Calculated properties

Formula & Symmetry & Theory & Result & experiment \\
\hline
CaCuAs & P-6m2 & r²SCAN & V/N 20.1 Å³ per atom & - \\
Nb & Im-3m & optB88-vdW & isotropic transverse contraction ratio 0.451; elastic stiffness coefficient c$_{11}$ 240 GPa; elastic stiffness coefficient c$_{12}$ 141 GPa; elastic stiffness coefficient c$_{13}$ 141 GPa & Poisson's ratio = 0.397 (bcc, 298 K), C11 = 247 GPa (bcc), C12 = 129.2 GPa (single crystal, 77 K, ultrasonic pulse-echo) \\